InAlN2 (space group R-3m)
functional: r2SCAN
calculated energy gap: 2.49 eV
lab value: Al0.5In0.5N (alloy, wurtzite, P63mc): optical gap 2.56 eV (film, sputtered on sapphire, degenerate n-type 10^20-10^21 cm-3, Burstein-Moss shifted)

Pt<sub>3</sub>PrB (space group No. 99)
functional: r2SCAN
atomic volume: 16.6 Å³/atom
lab value: volume 16.15 Å³/atom (diffraction)

Fe<sub>2</sub>GdH<sub>6</sub> (space group No. 216)
functional: r2SCAN
crystal density: 6.31 g/cc
formation energy ΔE<sub>cp</sub> relative to the most competing phases: 76 meV per atom
atomization energy per atom: 3.26 eV atom⁻¹

ScAlN2 (space group P4/mmm), +1.2% uniaxial strain along [110]
functional: PBE
atomic volume: 10.3 Å³/atom

NbTaHfN<sub>3</sub> (space group No. 107)
functional: PBEsol
elastic constant C<sub>33</sub>: 622.7 GPa
elastic constant C<sub>44</sub>: 66.31 GPa
Drude plasma energy ħω_p averaged over directions: 8.750 eV
ω<sub>p</sub> (basal plane): 9.930 eV
ħω_p,c: 5.697 eV
ρ × λ (directional average): 6.111 10⁻¹⁶ Ω m²

ScVNi2Sn2 (space group P-4m2)
functional: r2SCAN
atomic volume: 17.5 Å³/atom

Tl<sub>3</sub>Hg<sub>4</sub>Pd<sub>2</sub>Pr (space group No. 119)
functional: a learned potential, Reuss's bound at 300 K, on a structure that the potential relaxed and DFT didn't
K<sub>R</sub> (300 K, MLIP): 64.5 GPa

LiOH·2H<sub>2</sub>O (space group No. 43)
functional: r2SCAN+rVV10
heat of formation: -1.25 eV atom⁻¹

GaSb with 10% AlSb, doped with 10^19 cm⁻³ Cd, grown at 525 °C with anion share 0.2
functional: VASP (PBEsol with hybrid band edges)
log10 of the hole concentration in cm⁻³: 19.00
log₁₀ of the concentration of compensating charges in cm⁻³: 14.97
dopant chemical potential relative to saturation: -0.0646 eV

B3SeS4 (space group Pm)
functional: HSE06+D3
atomic volume: 20.7 Å³/atom

Li<sub>2</sub>CN<sub>2</sub> (space group No. 139), uniaxial strain ε = +2% along [001]
functional: PBE
atomic volume: 12.2 Å³/atom
lab value: unstrained Li2CN2 (I4/mmm): volume 11.78 Å³/atom (diffraction)

AlSb (space group No. 216), +1.5% equibiaxial strain in (001)
functional: PBE+SOC
E<sub>strained</sub> − E<sub>unstrained</sub>: 3.217 meV per atom
half-trace of the in-plane stress tensor (compression negative): 1.123 GPa